formula; space group; experiment; theory; birefringence; optical index n
monoclinic AlB₂P₃O₁₂; Cc, No. 9; -; r²SCAN, of the electrons alone, at long wavelengths; 0.003; 1.454
rhombohedral NaBiTi₂O₆; R3, No. 146; Na0.5Bi0.5TiO3 (alloy, R3c): refractive index 2.346 (film, at 2066 nm, ellipsometry); HSE06, of the electrons alone, at long wavelengths; 0.206; 2.310
TlGaTe2; I4/mcm; -; r²SCAN, of the electrons alone, at long wavelengths; 0.162; 3.427
tetragonal NaAlI₄; I-4, No. 82; -; r²SCAN, of the electrons alone, at long wavelengths; 0.014; 1.760
tetragonal KLiBe₂F₆; P4₂/nnm, No. 134; -; r²SCAN, of the electrons alone, at long wavelengths; 0.004; 1.222
Bi2OS2; P4/nmm; -; r²SCAN, of the electrons alone, at long wavelengths; 1.096; 3.682
monoclinic Y₂Br₃; C2/m, No. 12; -; r²SCAN, of the electrons alone; 0.594; 2.632
M'-YTaO₄; P2/c, No. 13; -; HSE06, of the electrons alone, at long wavelengths; 0.083; 2.018
trigonal Pt₃P₂S₈; P-3m1, No. 164; -; r²SCAN, of the electrons alone, at long wavelengths; 0.004; 2.442
NaCaSb; P-62m; -; r²SCAN, of the electrons alone, at long wavelengths; 0.009; 2.895
tetragonal TlPO₃; P-42₁c, No. 114; -; r²SCAN, of the electrons alone, at long wavelengths; 0.001; 1.847
BaPbF4; R-3m; -; HSE06, of the electrons alone, at long wavelengths; 0.011; 1.607
Li2GaAlSi2; P-4m2; -; HSE06, of the electrons alone, at long wavelengths; 0.007; 3.850
LiSi5BO12; P21; -; r²SCAN, of the electrons alone, at long wavelengths; 0.017; 1.459